Boltzmann equation in PET-MAD, on a structure that the potential relaxed and DFT didn't run on LiGaO2 (I-42d, #122), temperature: 300 finished: relative coherence contribution to the lattice thermal conductivity at 300 K (BTE, machine-learned potential) = 1.07 %, MLIP-BTE ratio of four-phonon to total scattering for heat-conducting modes at T = 300 K = 4.5 %, mean free path above which phonons carry half of the heat at 300 K (Boltzmann transport, machine-learned potential) = 68.8 nm, κph(300 K) along a from Boltzmann transport with a machine-learned force field = 18.52 W m-1 K-1, lattice contribution to the thermal conductivity along b at 300 K (Boltzmann transport, ML interatomic potential) = 18.52 W m-1 K-1, lattice thermal conductivity along the c axis at 300 K (BTE, MLIP) = 26.28 W m-1 K-1 [experiment: LiGaO2 (Pna21): thermal conductivity = 17 W/(m K) (single crystal, 295 K, 3-omega)]
Boltzmann equation in PET-MAD, on a structure that the potential relaxed and DFT didn't run on YAlTeO6 (P312, #149), temperature: 300 finished: relative coherence contribution to the lattice thermal conductivity at 300 K (BTE, machine-learned potential) = 1.43 %, MLIP-BTE ratio of four-phonon to total scattering for heat-conducting modes at T = 300 K = 2.7 %, mean free path above which phonons carry half of the heat at 300 K (Boltzmann transport, machine-learned potential) = 46.3 nm, κph(300 K) along a from Boltzmann transport with a machine-learned force field = 13.49 W m-1 K-1, lattice contribution to the thermal conductivity along b at 300 K (Boltzmann transport, ML interatomic potential) = 13.49 W m-1 K-1, lattice thermal conductivity along the c axis at 300 K (BTE, MLIP) = 11.21 W m-1 K-1
Boltzmann equation in PET-OMat, on a structure that the potential relaxed and DFT didn't run on Lu3Al3V2O12 (Ia-3d, #230), temperature: 300 finished: relative coherence contribution to the lattice thermal conductivity at 300 K (BTE, machine-learned potential) = 26.07 %, MLIP-BTE ratio of four-phonon to total scattering for heat-conducting modes at T = 300 K = 4.0 %, mean free path above which phonons carry half of the heat at 300 K (Boltzmann transport, machine-learned potential) = 98.4 nm, κph(300 K) along a from Boltzmann transport with a machine-learned force field = 3.97 W m-1 K-1, lattice contribution to the thermal conductivity along b at 300 K (Boltzmann transport, ML interatomic potential) = 3.97 W m-1 K-1, lattice thermal conductivity along the c axis at 300 K (BTE, MLIP) = 3.97 W m-1 K-1
Boltzmann equation in PET-MAD, on a structure that the potential relaxed and DFT didn't run on Cu2ZnSiSe4 (I-42m), temperature: 300 finished: relative coherence contribution to the lattice thermal conductivity at 300 K (BTE, machine-learned potential) = 2.36 %, MLIP-BTE ratio of four-phonon to total scattering for heat-conducting modes at T = 300 K = 14.6 %, mean free path above which phonons carry half of the heat at 300 K (Boltzmann transport, machine-learned potential) = 146.0 nm
Boltzmann equation in PET-MAD, on a structure that the potential relaxed and DFT didn't run on CaZn2P2 (P-3m1), temperature: 300, grain: 50 finished: relative coherence contribution to the lattice thermal conductivity at 300 K (BTE, machine-learned potential) = 1.86 %, MLIP-BTE ratio of four-phonon to total scattering for heat-conducting modes at T = 300 K = 7.4 %, mean free path above which phonons carry half of the heat at 300 K (Boltzmann transport, machine-learned potential) = 40.6 nm, κph(300 K) along a from Boltzmann transport with a machine-learned force field = 7.26 W m-1 K-1, lattice contribution to the thermal conductivity along b at 300 K (Boltzmann transport, ML interatomic potential) = 7.26 W m-1 K-1, lattice thermal conductivity along the c axis at 300 K (BTE, MLIP) = 5.31 W m-1 K-1 [experiment: thermal conductivity = 3.3 W/(m K) (295 K, experimental lattice thermal conductivity)]
Boltzmann equation in PET-MAD, on a structure that the potential relaxed and DFT didn't run on Cs2Ba2ZrSb2Te2 (P21/c), temperature: 300 finished: relative coherence contribution to the lattice thermal conductivity at 300 K (BTE, machine-learned potential) = 49.26 %, MLIP-BTE ratio of four-phonon to total scattering for heat-conducting modes at T = 300 K = 25.3 %, mean free path above which phonons carry half of the heat at 300 K (Boltzmann transport, machine-learned potential) = 3.5 nm, κph(300 K) along a from Boltzmann transport with a machine-learned force field = 0.27 W m-1 K-1, lattice contribution to the thermal conductivity along b at 300 K (Boltzmann transport, ML interatomic potential) = 0.23 W m-1 K-1, lattice thermal conductivity along the c axis at 300 K (BTE, MLIP) = 0.26 W m-1 K-1